Simulation summary

Q: What does HSE06, harmonic give for wurtzite CdO (space group P63mc)?
A: The vibrational entropy at 298 K (HSE06) is 57.0 J/(mol K), the upper-to-lower edge frequency ratio of the lowest phonon band gap (HSE06, 1 if no gap) is 1.66, the HSE06 hybrid-functional frequency of the top Gamma-point mode excluding the LO shift is 456 1/cm, the largest imaginary phonon frequency (HSE06, given as negative, 0 if none) is 0 1/cm, the HSE06 frequency of the softest zone-centre optic mode (negative when imaginary) is 63 1/cm and the average phonon frequency (HSE06) is 256 1/cm.
Experimentally, CdO (fcc, Fm-3m) has a standard entropy of 54.8 J/(mol K) (298 K). Experimentally, CdO (rocksalt, Fm-3m) has a highest zone-centre phonon of 262 cm⁻¹ (infrared measurements).

Q: What does PBEsol+DMFT give for cubic Nb3Se (space group Pm-3n)?
A: The γ is 7.052 mJ/(mol K²).